Computed values

r²SCAN with HSE06 band edges predicts that Al_Si in triclinic NaCa₂Si₃O₉H (P1̄, no. 2) (Wyckoff position 2i (0.15, 0.55, 0.78), at the chemical potential limit that most favours the defect) has an E_form at the VBM (q = +2) of 2.75 eV, an E_form at the VBM (q = +1) of 2.17 eV, an E_form at the VBM (q = 0) of 2.16 eV and an E_form at the VBM (q = -1) of 3.25 eV.
DFT (LDA) gives tetragonal Zn₂GaZr (I4/mmm, no. 139) a volume of 15.9 A^3/atom.
DFT (r2SCAN) gives rhombohedral Cu₈NiCa₃ (R3̄m, no. 166) an absorptive part of the interband relative permittivity at 3 eV of 7.8 and an absorptive part of the interband relative permittivity at 5 eV of 5.1.
r²SCAN+rVV10 gives cubic Au₃Sr₂Ba₂ (I2₁3, no. 199) a bulk elastic modulus of 31 GPa.
DFT (r2SCAN) gives orthorhombic perovskite bismuth indate (Pna2₁, no. 33) a c-axis hole mass mh,c of 2.3 mₑ, a hole effective mass along the b axis of 3.7 mₑ and a hole effective mass along the a axis of 4.1 mₑ.
DFT (r2SCAN) predicts that orthorhombic Zn₄Ca₃Ge₄ (Immm, no. 71) has an absorptive part of the interband relative permittivity at 0.5 eV of 17, an absorptive part of the interband relative permittivity at 0.75 eV of 17, an absorptive part of the interband relative permittivity at 1 eV of 15, an absorptive part of the interband relative permittivity at 1.25 eV of 14, an absorptive part of the interband relative permittivity at 1.5 eV of 16 and an absorptive part of the interband relative permittivity at 2 eV of 26.
r²SCAN+rVV10 with HSE06 band edges predicts that rhombohedral Ca₂PI(101̄4) contacted by tetragonal TiAlN₂(001) [rock salt (100)] (remark: this method failed a lab check: a barrier's change between two metals on one substrate) has an Ec − EF at the interface of 0.33 eV and an EF − Ev at the interface of 1.99 eV.
DFT (r2SCAN) gives tetragonal Sc₄Y₃NaSi₃Te (P4/nmm, no. 129) a modulus of rigidity of 41 GPa and an elastic modulus (E) of 102 GPa.
DFT (r2SCAN) gives Sr2Cu3AgSn4 (P-4m2) an elastic constant C11 of 99.9 GPa, an elastic constant C12 of 39.3 GPa, an elastic constant C13 of 51.3 GPa, an elastic constant C33 of 102 GPa and an elastic constant C66 of 27.5 GPa.
r²SCAN+rVV10 gives amorphous Si₀.₇₉Al₀.₂₁O₀.₇₄N₀.₇₇ (remark: a learned potential made the glass) a harmonic lattice specific heat CV at 100 K of 0.197 J/g·K, a harmonic lattice specific heat CV at 150 K of 0.353 J/g·K, a harmonic lattice specific heat CV at 200 K of 0.493 J/g·K, a harmonic lattice specific heat CV at 250 K of 0.614 J/g·K, a harmonic lattice specific heat CV at room temperature of 0.716 J/g·K and a harmonic lattice specific heat CV at 400 K of 0.869 J/g·K.
DFT (r2SCAN) predicts that orthorhombic Al₁₀Mn₂Y (Cmcm, no. 63) has a mean Bader atomic volume of yttrium of 15.9 Å³, a mean Bader atomic volume of manganese of 21.8 Å³ and a mean Bader atomic volume of aluminum of 15.0 Å³.
DFT (r2SCAN) predicts that monoclinic CuCo₂La₃ (P2₁/c, no. 14) has an E_form of -0.01 eV atom⁻¹.
DFT (r2SCAN) predicts that tetragonal Mn₃TaTi₂ (P4/mmm, no. 123) (remark: metallic, and in good metals electrons carry most of the heat) has a Pugh's ductility index (B/G) of 1.65, a longitudinal acoustic velocity of 5.33 km/s, a transverse wave speed cT of 3.09 km/s, an average speed of sound of 3.43 km/s, a Debye temperature of 424 K and a theoretical minimum κL of 1.1 W/(m·K).
r²SCAN+rVV10 predicts that trigonal Al₂Ni₂Se₅ (P3̄m1, no. 164) has a magnitude of the Al quadrupole coupling constant of 8.24 MHz and a position of the highest-frequency peak in the aluminum NQR spectrum of 2.47 MHz.
r²SCAN+rVV10 gives monoclinic C₂H₈N₂ (P2₁/c, no. 14) a ΔE_hull of 86 meV/atom, a cohesive energy of 3.85 eV atom⁻¹ and a volumetric mass density of 1.21 g/cm3.
r²SCAN+rVV10 predicts that hexagonal MgTe(101̄0) covered by α-Ga(100) has a shortest film–substrate distance of 2.76 Å and an interface dipole potential of -0.24 eV.
Experiment gives Ga2Ca5As6 (Pbam) a volume of 23.90 Å³/atom (diffraction). DFT (r2SCAN) gives orthorhombic Ga₂Ca₅As₆ (Pbam, no. 55) a volume of 23.9 A^3/atom.
MACE-MPA-0 (machine-learned potential) gives HfMn3P2 (I4mm) a bulk elastic modulus of 146 GPa.
r²SCAN+rVV10 gives hexagonal Mo₃Cs₂As₃ (P6̄m2, no. 187) a volumetric mass density of 5.81 g/cm3.
DFT (r2SCAN) predicts that tellurium dissolved at low concentration in antiperovskite InSc₃N (remark: it replaces In) has a dissolution enthalpy under solute-saturated conditions of 1.47 eV and a ΔV of -1.2 Å³ per solute atom.
HSE06+SOC gives rhombohedral Bi₈Se₉ (R3̄m, no. 166) a Seebeck coefficient along a at zero doping and T = 300 K of -9 μV/K, a Seebeck coefficient along a at zero doping and T = 600 K of -26 μV/K and a Seebeck coefficient along a at zero doping and T = 900 K of -39 μV/K.
DFT (r2SCAN) predicts that tetragonal ZnIrNiFe (I4̄m2, no. 119) has an average interband ε₂ between 800 and 2500 nm of 24.
hybrid DFT (HSE06) predicts that C8H11Cl2NPtSe (P-1) has a theoretical VBM–CBM gap of 3.81 eV.
r²SCAN+rVV10 predicts that orthorhombic CaZrO₃(010) covered by TaN(101̄0) (P6̄m2) has a shortest film–substrate distance of 2.23 Å and an interface dipole potential of 1.60 eV.
r²SCAN+rVV10 predicts that Y6InGe2Se3 (C2/m) has an average interband ε₂ between 800 and 2500 nm of 20.
constrained RPA (on r²SCAN's bands without spin) predicts that pyrochlore V₂Lu₂O₇ (bands: r2scan) has a U_cRPA (frontier d bands) of 3.4 eV, a Hund's exchange JH of the frontier d bands from constrained RPA of 0.45 eV, a cRPA U/W ratio of the frontier d bands of 2.51 and an ion-to-ion electron-transfer cost over the orbitals' spread due to hopping of 2.45.
DFT (r2SCAN) gives triclinic Mo₄U₂Na₆O₂₁ (P1̄, no. 2) a modulus of rigidity of 20.9 GPa, an elastic modulus (E) of 53.9 GPa, a Poisson ratio (ν) of 0.29, a volumetric mass density of 4.75 g/cm3, a bulk modulus of 39.3 GPa and a universal elastic anisotropy (AU) of 0.81.
G0W0@r²SCAN, with r²SCAN's spin-orbit correction gives Na2PtS2 (Cmc21) (light: 405, lifetime: 1, gap: G0W0, bands: semilocal) a theoretical absorber band gap in the cell of 2.62 eV.
dielectric-dependent PBE0 gives SiGe with an amorphous Al₂Sr₂O₅ overlayer (remark: a learned potential made the glass; this method failed its lab check) a theoretical insulator band gap of 6.145 eV.
DFT (r2SCAN) predicts that trigonal Ti₂Hf₂ScAuSrBa₅O₁₈ (P3m1, no. 156) has a net magnetic moment μ of 0.00 μB per atom.
DFT (r2SCAN) predicts that tetragonal Al₄Ni₅Sc (P4/mmm, no. 123) has a ⟨q_Bader⟩(Sc) of 1.44 e, a ⟨q_Bader⟩(Ni) of -1.77 e and a ⟨q_Bader⟩(Al) of 1.85 e.
DFT (r2SCAN) predicts that tetragonal Ti₁₁Sb₅ (I422, no. 97) has a colour parameter L* of 75, an a* of 5, a b* coordinate in CIELAB colour space of 5 and a C* of 7.